Formula, Symmetry, Case, observed, Theory, Result
delafossite CuAlO2, R-3m, "biaxial ε∥ = +0.5%, (0001) plane", "unstrained CuAlO2 (delafossite, R-3m): a = 2.86 Å (X-ray diffraction); unstrained CuAlO2 (rhombohedral, R-3m): density = 5.104 g/cm³ (X-ray)", PBEsol, lattice constant a 2.865 Å; lattice constant c 16.90 Å; density 5.082 g/cm³; mean distance to the nearest neighbour 1.869 Å; shortest distance from Cu to its first shell of neighbours 1.854 Å; longest distance from Cu to its first shell of neighbours 1.854 Å
epsilon-FeSi, -, at 12 gigapascals, "FeSi (P213) at ambient pressure: density = 6.1 g/cm³; FeSi (cubic B20, P213) at ambient pressure: a = 4.484 Å (300 K, powder x-ray diffraction)", PBEsol, lattice constant a 4.341 Å; density 6.817 g/cm³; mean distance to the nearest neighbour 2.234 Å; shortest distance from Fe to its first shell of neighbours 2.234 Å; longest distance from Fe to its first shell of neighbours 2.664 Å; change in volume -4.391 %
NaInO2, R-3m, +2.4% biaxial strain in the (0001) plane, "unstrained NaInO2 (rhombohedral delafossite, R-3m): a = 3.235 Å (hexagonal setting)", PBEsol, lattice constant a 3.317 Å; lattice constant c 16.14 Å; density 5.501 g/cm³; mean distance to the nearest neighbour 2.286 Å; shortest distance from O to its first shell of neighbours 2.226 Å; longest distance from O to its first shell of neighbours 2.467 Å
ordered Ga0.5Al0.5As, R3m, -, -, r2SCAN, lattice constant a 4.012 Å; lattice constant c 39.28 Å; density 4.487 g/cm³; mean distance to the nearest neighbour 2.454 Å; shortest distance between two atoms 2.452 Å
Ga2AlBN4, P-42m, +1.5% biaxial strain in the (001) plane, -, PBEsol, lattice constant a 4.317 Å; lattice constant c 4.175 Å; density 4.979 g/cm³; mean distance to the nearest neighbour 1.750 Å; shortest distance from Al to its first shell of neighbours 1.899 Å; longest distance from Al to its first shell of neighbours 1.899 Å
tetradymite-type Sb2SeTe2, -, -, "a = 4.188, c = 29.937 Å (302 K, diffraction)", PBE+D3(BJ), lattice constant a 4.192 Å; lattice constant c 29.23 Å; density 6.472 g/cm³; mean distance to the nearest neighbour 2.988 Å; mean spacing of the layers 9.742 Å
rocksalt HfC, -, -, "a = 4.648 Å (B1), density = 12.67 g/cm³ (rock salt, theoretical density)", PBEsol, lattice constant a 4.618 Å; density 12.85 g/cm³; mean distance to the nearest neighbour 2.309 Å
Y2CuO4, I4/mmm, at 4 gigapascals, "Y2CuO4 (I4/mmm) at ambient pressure: a = 3.86, c = 11.72 Å (powder, X-ray diffraction)", PBEsol, lattice constant a 3.804 Å; lattice constant c 11.38 Å; density 6.159 g/cm³; mean distance to the nearest neighbour 2.078 Å
ordered Mg0.5Zn0.5O, Pmn2_1, -, -, PBEsol, lattice constant a 3.265 Å; lattice constant b 5.468 Å; lattice constant c 5.532 Å; density 4.091 g/cm³; mean distance to the nearest neighbour 1.946 Å
delta-MoN, P63mc, "O substituting for N (site 2 of 2), 4.17% O", -, PBE, lattice constant a 5.745 Å; lattice constant c 5.680 Å; mean distance from the doped site to its 6 nearest neighbours 2.247 Å; change in volume per atom 0.099 %
TiMo3Te8, Pm, "Te-site Bi (site 3 of 8), with 12.5% bismuth", -, r²SCAN+D3(BJ), lattice constant a 6.424 Å; lattice constant b 3.472 Å; lattice constant c 13.72 Å; mean distance from the doped site to its 3 nearest neighbours 2.913 Å; change in volume per atom 0.789 %
CaC2-I, I4/mmm, -, "a = 3.89, c = 6.38 Å (I, tetragonal), density = 2.222 g/cm³", r2SCAN, lattice constant a 3.872 Å; lattice constant c 6.406 Å; density 2.216 g/cm³; mean distance to the nearest neighbour 1.695 Å
cubic perovskite CsCdCl3, -, -, "a = 5.2 Å (diffraction); CsCdCl3 (P63/mmc): density = 3.96 g/cm³ (single crystal, measured density)", r2SCAN, lattice constant a 5.260 Å; density 4.014 g/cm³; mean distance to the nearest neighbour 2.848 Å; shortest distance from Cl to its first shell of neighbours 2.630 Å; longest distance from Cl to its first shell of neighbours 2.630 Å
AuGa2, Fm-3m, -, a = 6.07 Å (fluorite type (C1)), PBEsol, lattice constant a 6.085 Å; density 9.915 g/cm³; mean distance to the nearest neighbour 2.635 Å
AlAs, -, at 2 gigapascals, "AlAs (F-43m) at ambient pressure: density = 3.73 g/cm³ (300 K); AlAs (zincblende, F-43m) at ambient pressure: a = 5.661 Å (298 K)", PBEsol, lattice constant a 5.624 Å; density 3.804 g/cm³; mean distance to the nearest neighbour 2.435 Å; shortest distance from Al to its first shell of neighbours 2.435 Å; longest distance from Al to its first shell of neighbours 2.435 Å; change in volume -2.590 %
InN, -, +1% [0001] uniaxial strain, "unstrained InN (hexagonal, P63mc): density = 6.88 g/cm³ (298 K); unstrained InN (wurtzite, P63mc): a = 3.545, c = 5.703 Å (298 K)", PBEsol, lattice constant a 3.531 Å; lattice constant c 5.778 Å; density 6.857 g/cm³; mean distance to the nearest neighbour 2.161 Å; shortest distance from In to its first shell of neighbours 2.161 Å; longest distance from In to its first shell of neighbours 2.173 Å
InGaO3, R-3, -, -, PBEsol, lattice constant a 5.242 Å; lattice constant c 14.11 Å; density 6.899 g/cm³; mean distance to the nearest neighbour 1.988 Å; shortest distance between two atoms 1.958 Å
TiSiC2, P3m1, -, -, PBEsol, lattice constant a 3.241 Å; lattice constant c 5.056 Å; density 3.609 g/cm³; mean distance to the nearest neighbour 1.913 Å
cassiterite (SnO2), -, -, "a = 4.728, c = 3.18 Å (powder, X-ray diffraction), density = 6.9 g/cm³ (cassiterite, specific gravity)", PBEsol, lattice constant a 4.773 Å; lattice constant c 3.217 Å; density 6.830 g/cm³; mean distance to the nearest neighbour 2.067 Å
BaSb2, P2_1/m, -, -, PBE, lattice constant a 5.236 Å; lattice constant b 4.448 Å; lattice constant c 9.487 Å; density 5.838 g/cm³; mean distance to the nearest neighbour 3.143 Å; β of the conventional cell 101.3 °
CdS, Cmc2_1, -, "CdS (hexagonal, P63mc): density = 4.8 g/cm³", PBEsol, lattice constant a 4.130 Å; lattice constant b 7.151 Å; lattice constant c 6.721 Å; density 4.834 g/cm³; mean distance to the nearest neighbour 2.525 Å; mean distance from S to its 4 nearest neighbours 2.526 Å
NbWS2Se2, P-6m2, -, -, r²SCAN+D3(BJ), lattice constant a 3.315 Å; lattice constant c 12.54 Å
CsFeSe2, Immm, -, -, PBE, lattice constant a 5.620 Å; lattice constant b 7.359 Å; lattice constant c 12.79 Å
Cd2STe, P3m1, -, -, PBEsol, lattice constant a 4.346 Å; lattice constant c 7.143 Å; density 5.465 g/cm³; mean distance to the nearest neighbour 2.596 Å; mean distance from S to its 4 nearest neighbours 2.578 Å
w-BN, -, at 10 gigapascals, "BN (w-BN, P63mc) at ambient pressure: a = 2.55, c = 4.213 Å (298 K, X-ray structural analysis); BN (wurtzite, P63mc) at ambient pressure: density = 3.48 g/cm³ (300 K)", PBEsol, lattice constant a 2.521 Å; lattice constant c 4.171 Å; density 3.589 g/cm³; mean distance to the nearest neighbour 1.547 Å; shortest distance from B to its first shell of neighbours 1.547 Å; longest distance from B to its first shell of neighbours 1.561 Å
LaRu3B2, P6/mmm, -, "a = 5.605, c = 3.006 Å (diffraction)", PBEsol, lattice constant a 5.547 Å; lattice constant c 2.994 Å; density 9.653 g/cm³; mean distance to the nearest neighbour 2.326 Å; mean distance from La to its 20 nearest neighbours 3.151 Å
Pt2Si, I4/mmm, at 2 GPa, "Pt2Si (I4/mmm) at ambient pressure: density = 16.268 g/cm³ (X-ray); Pt2Si (tetragonal, I4/mmm) at ambient pressure: a = 3.933, c = 5.91 Å", PBEsol, lattice constant a 3.922 Å; lattice constant c 5.915 Å; density 15.27 g/cm³; mean distance to the nearest neighbour 2.456 Å; shortest distance from Si to its first shell of neighbours 2.456 Å; longest distance from Si to its first shell of neighbours 2.456 Å
Pd, -, at 6 gigapascals, "Pd (fcc, Fm-3m) at ambient pressure: a = 3.89 Å (298 K), density = 11.99 g/cm³ (293.15 K)", PBEsol, lattice constant a 3.840 Å; density 12.48 g/cm³; mean distance to the nearest neighbour 2.715 Å; shortest distance from Pd to its first shell of neighbours 2.715 Å; longest distance from Pd to its first shell of neighbours 2.715 Å; change in volume -2.690 %
C54 TiSi2, Fddd, -, "a = 4.8, b = 8.268, c = 8.552 Å (diffraction, on the paper's own axes), density = 4.15 g/cm³ (orthorhombic, theoretical density)", LDA, lattice constant a 4.733 Å; lattice constant b 8.136 Å; lattice constant c 8.456 Å; density 4.244 g/cm³; mean distance to the nearest neighbour 2.511 Å; shortest distance from Ti to its first shell of neighbours 2.521 Å
ScF3, Pm-3m, -, "a = 4.01 Å (cubic, A-site-vacant perovskite), density = 2.53 g/cm³ (293 K)", r2SCAN, lattice constant a 4.042 Å; density 2.564 g/cm³; mean distance to the nearest neighbour 2.021 Å
TiN, -, at 5 gigapascals, "TiN (Fm-3m) at ambient pressure: density = 5.43 g/cm³ (theoretical (fully dense) value); TiN (fcc, Fm-3m) at ambient pressure: a = 4.24 Å (bulk)", PBEsol, lattice constant a 4.182 Å; density 5.619 g/cm³; mean distance to the nearest neighbour 2.091 Å; shortest distance from N to its first shell of neighbours 2.091 Å; longest distance from N to its first shell of neighbours 2.091 Å; change in volume -1.596 %
AlBAs2, P-4m2, -, -, PBEsol, lattice constant a 3.648 Å; lattice constant c 5.420 Å; density 4.319 g/cm³; mean distance to the nearest neighbour 2.216 Å; shortest distance from As to its first shell of neighbours 2.153 Å; longest distance from As to its first shell of neighbours 2.404 Å